Calculated properties

* RbTiPO5 (space group Pna2_1), at 5 GPa: DD-r2SCANH calculated band gap E_g 6.07 eV [observed: RbTiPO5 (Pna21) at ambient pressure: optical gap = 3.44 eV (along a, polarized transmission)]